When Br2Hf2Se (P6_3/mmc, #194) is calculated with r2SCAN+D4, the ρ is 8.74 g/cc, the energy relative to competing phases is 25 meV per atom and the electronic density of states at the Fermi level N(E_F) is 0.04 per eV per atom. We ran r2SCAN shifted to the HSE06 gap on Fr2LiAl3F12 (R-3m) and found that its refractive index extrapolated to infinite wavelength is 1.47, its high-frequency dielectric constant is 2.17, its refractive index at a wavelength of 589 nm is 1.48, its long-wavelength refractive-index anisotropy is 0.001, its birefringence Δn at 589 nm is 0.001 and its Abbe's number is 110. We ran DFT (r2SCAN) on GaO4Sb (I4_1md, #109) (at 600 K) and found that its κ_lat (a axis) is 11 W m-1 K-1, its lattice thermal conductivity along [010] is 11 W m-1 K-1 and its lattice thermal conductivity κ_l in the c direction is 13 W m-1 K-1. When perovskite CrO3Tl is calculated with DFT (r2SCAN), the ρ is 9.14 g/cc, the energy relative to competing phases is 142 meV per atom and the cohesive energy is 4.41 eV atom⁻¹. When LiMgNaS2 (I-4m2, #119) is calculated with DFT (PBEsol), the mean high-frequency relative permittivity is 4.049, the static refractive index n(0) averaged over directions is 2.012 and the Δn (n_e − n_o) is -0.060. When EuCuSF (P4/nmm) (-1% uniaxial strain along [001]) is calculated with PET-OMat-S (machine-learned potential), the mean atomic volume is 16.5 A^3/atom. In the lab, unstrained EuCuSF (P4/nmm) shows a volume of 16.85 Å³/atom (diffraction). When BiCa3Li2O6 (C2/m, #12) is calculated with DFT (r2SCAN), the energy above the convex hull is 80 meV per atom, the cohesive energy is 4.75 eV atom⁻¹, the ρ is 4.77 g/cc and the ΔH_f (incl. SOC) is -2.316 eV atom⁻¹. We ran DFT (r2SCAN) on Cd4S3Te (P3m1, #156) and found that its mean atomic volume is 27.6 A^3/atom. We ran r2SCAN+rVV10 on Ag3AlTe4 (I-42m, #121) and found that its real part of the dielectric function at 633 nm is 0.37 and its ε_2 at 633 nm is 1.2. We ran hybrid DFT (HSE06) on the BeMgTe2 (102) surface (I-42d, #122) (terminated by Te over Mg2Be2Te2, from the bulk band edges) and found that its surface ionization potential (IP) is 5.97 eV. We ran hybrid DFT (HSE06) on CuSe3SrTm (Cmcm, #63) (remark: 4f levels left out) and found that its calculated minimum direct band gap is 2.16 eV. As measured, CuSe3SrTm (Cmcm) has a smallest direct gap of 2.33 eV (powder, optical absorption). When La2O9Ti3 (I23, #197) is calculated with r2SCAN shifted to the HSE06 gap, the refractive index extrapolated to infinite wavelength is 2.16, the high-frequency dielectric constant is 4.65, the refractive index at a wavelength of 589 nm is 2.23, the Abbe's number is 23, the direct absorption edge (α = 1 μm⁻¹) is 4.15 eV and the calculated blueshift of the absorption onset from the bandgap is 0.69 eV.